HoAuSn(110) on an AlF3(10-14) substrate / r2SCAN+rVV10 with HSE06 band edges (remark: 4f levels left out) / valence offset (film less substrate) 7.60 eV / conduction offset (film less substrate) -3.11 eV
tetragonal Ni2PdV (I4/mmm, No. 139) / r2SCAN meta-GGA / elastic constant (C11) 279 GPa / elastic constant (C12) 197 GPa / elastic constant (C13) 170 GPa / elastic constant (C33) 297 GPa / elastic constant (C44) 129 GPa / elastic constant (C66) 124 GPa
BaMnTeO6 (P312) / r2SCAN+U / elastic constant (C11) 215 GPa / elastic constant (C12) 93.9 GPa / elastic constant (C13) 56.1 GPa / elastic constant (C33) 130 GPa / elastic constant (C44) 37.8 GPa / elastic constant (C15) -17.4 GPa
ζ-C3Ta4 / linear response in r2SCAN / electron-phonon coupling λ 0.31
cubic CoCuInSc (F-43m, No. 216) / r2SCAN meta-GGA (remark: metallic, and in good metals electrons carry most of the heat) / bulk over shear modulus 1.79 / longitudinal sound speed 5.06 km/s / transverse sound speed 2.86 km/s / mean sound speed 3.18 km/s / Debye temperature 376 K / minimum lattice thermal conductivity 0.95 W/(m K)
CGaZr2 MAX phase / r2SCAN meta-GGA / volume 17.0 Å³/atom
monoclinic O3S (P21/c, No. 14) / r2SCAN+rVV10 / shear modulus 11.4 GPa / Young's modulus 27.9 GPa / Poisson ratio 0.23 / density 2.62 g/cm³ / hydrostatic bulk modulus 15.6 GPa / universal anisotropy index 1.7 [expt.: density = 2.42 g/cm³ (asbestos-like form)]
Nb4C3N (R-3m) / PBEsol with the coupling to phonons / Sommerfeld coefficient γ 13.56 mJ/(mol K²)
orthorhombic Fe2Se2Tl (Cmcm, No. 63), (021) surface plane, top layer a half layer of Fe, then Se / r2SCAN meta-GGA / calculated gap at face 0.07 eV
tetragonal GaSb2Zr5 (I4/mcm, No. 140) / r2SCAN meta-GGA / permittivity at 633 nm (ε1) 0.18 / permittivity at 633 nm (ε2) 15
tetragonal AlCuNi6 (P4/mmm, No. 123) / r2SCAN meta-GGA / magnetic moment 0.36 μB/atom
Li2AgNpO6 (C2/m), 237Np Mössbauer spectrum / r2SCAN meta-GGA / isomer shift against NpAl2 (Np) -81 mm/s
orthorhombic Cl4CrF2Rb2 (Fmmm, No. 69) / r2SCAN+U+rVV10 / electron effective mass 12.00 m_e
delafossite CuGaO2 (R-3m, No. 166), chlorine on the oxygen site (Cl_O) / HSE06 hybrid DFT / transition level above valence band (+1/0) 2.38 eV / transition level below conduction band (+1/0) 0.07 eV
cubic N8NbTi7 (Fm-3m, No. 225) / r2SCAN meta-GGA / mean linear thermal expansion (100 K) 2.9 ppm/K / mean linear thermal expansion (200 K) 6.0 ppm/K / mean linear thermal expansion (300 K) 7.6 ppm/K / mean linear thermal expansion (400 K) 8.5 ppm/K / mean linear thermal expansion (500 K) 9.0 ppm/K / mean linear thermal expansion (700 K) 9.4 ppm/K
La3GaO6 (Cmc21) / r2SCAN meta-GGA / elastic constant (C44) 46.9 GPa / elastic constant (C55) 40.6 GPa / elastic constant (C66) 34.5 GPa
trigonal AgH6K2Rh (P-3m1, No. 164) / r2SCAN meta-GGA / energy above hull 14 meV/atom / cohesive energy 2.70 eV/atom / density 3.26 g/cm³
PdS2(001) with a LaPt2(100) overlayer / r2SCAN+rVV10 (remark: this method failed a lab check: work of separation) / work of separation 3.57 J/m²
β-InSe (P63/mmc) / PBEsol, with HSE06's band energies / weighted hole mobility 62 cm²/(V s) / hole mobility in the basal plane, where the crystal is tetragonal, trigonal or hexagonal 37 cm²/(V s)
Mg4Al6O12Se (I-43m) / r2SCAN meta-GGA / shear modulus 43 GPa / Young's modulus 114 GPa
monoclinic P2S6TlY (P21, No. 4) / r2SCAN meta-GGA / bulk modulus 24 GPa
LaCu2Ge2 (I4/mmm), neutral Ge vacancy, Ge-rich / r2SCAN meta-GGA / unrelaxed formation energy 2.43 eV / change of net moment 0.0 μB
AgInTe2 (I-42d) / HSEsol / calculated smallest direct gap 0.870 eV [expt.: smallest direct gap = 1.12 eV (300 K, absorption)]
rhombohedral PdRh (R-3m, No. 166) / r2SCAN meta-GGA / field gradient Vzz (Rh) 1.76 ×10²¹ V/m² / field gradient's asymmetry (Rh) 0.00 / field gradient Vzz (Pd) 2.47 ×10²¹ V/m² / field gradient's asymmetry (Pd) 0.00 / quadrupole coupling size (Pd) 39.4 MHz / highest NQR line (Pd) 11.8 MHz
hexagonal C2Y (P6/mmm, No. 191) / HSE06 hybrid DFT / formation energy 0.79 eV/atom [expt.: C2Y (I4/mmm): formation enthalpy = -98.01 kJ/mol (High-temperature mass spectrometry of De Maria et al.)]
Y2Pd2Cu (Immm) / r2SCAN meta-GGA (remark: metallic, and in good metals electrons carry most of the heat) / bulk over shear modulus 4.41 / longitudinal sound speed 4.19 km/s / transverse sound speed 1.75 km/s / mean sound speed 1.98 km/s / Debye temperature 217 K / minimum lattice thermal conductivity 0.58 W/(m K)
orthorhombic Mg2N3V (Cmc21, No. 36), interstitial nitrogen (N_i), in the growth that favours it most / r2SCAN with HSE06 band edges / formation energy with Fermi level at valence band top (charge +1) 2.57 eV / formation energy with Fermi level at valence band top (charge 0) 3.38 eV / formation energy with Fermi level at valence band top (charge -1) 5.81 eV
tetragonal AsCuIn2Te2 (I-4m2, No. 119), In 3d XPS peak, reference: indium, in space group 139 / r2SCAN meta-GGA / binding energy from the valence band top 444.59 eV / binding energy shift 0.69 eV / initial state part of the shift 0.21 eV / screening part of the shift 0.48 eV
Mn5FeNi4 (P4/m), neutral Mn-on-Ni antisite, 30-atom cell / N12 (remark: doubtful) / net spin moment of the cell 58.5 μB / largest spin moment on one atom 3.422 μB
hexagonal Ge3Zr5 (P63/mcm, No. 193), at 300 K / r2SCAN meta-GGA (remark: metallic, and in good metals electrons carry most of the heat; the lattice part leaves out scattering by electrons, so may be too high) / electronic thermal conductivity by Wiedemann Franz at 300 K 17 W/(m K) / lattice thermal conductivity (a) 10 W/(m K) / lattice thermal conductivity (b) 10 W/(m K) / lattice thermal conductivity (c) 15 W/(m K)
rhombohedral CaCu3Se3 (R-3, No. 148) / r2SCAN meta-GGA / formation energy -0.75 eV/atom
monoclinic O4SrW (P2/c, No. 13) / HSE06 hybrid DFT / calculated band gap 4.28 eV